What is the first ionisation energy of Rn? It is 10.75 eV.

What is the first ionisation energy of Cs? It is 3.89 eV.

The element Tc has a first ionisation energy of 7.12 eV.

Tables give the first ionisation energy of Co as 7.88 eV.